HSE06 predicts that lithium metaantimonate (LiSbO$_{3}$) (space group Pnna, #52) has a calculated E$_{g}$ of 4.38 eV.
G0W0@r2SCAN predicts that Zn3P2S8 (space group P-4n2) (on the r2SCAN structure) has a calculated E$_{g}$ of 4.13 eV. When it is measured, the band gap is 3.12 eV (optical).
HSE06 predicts that LiAmCl$_{4}$ (space group I4$_{1}$/a, #88) has a calculated E$_{g}$ of 2.94 eV.
r2SCAN predicts that LiTl$_{2}$AlF$_{6}$ (space group Fm$\bar{3}$m, #225) has a calculated E$_{g}$ of 4.87 eV.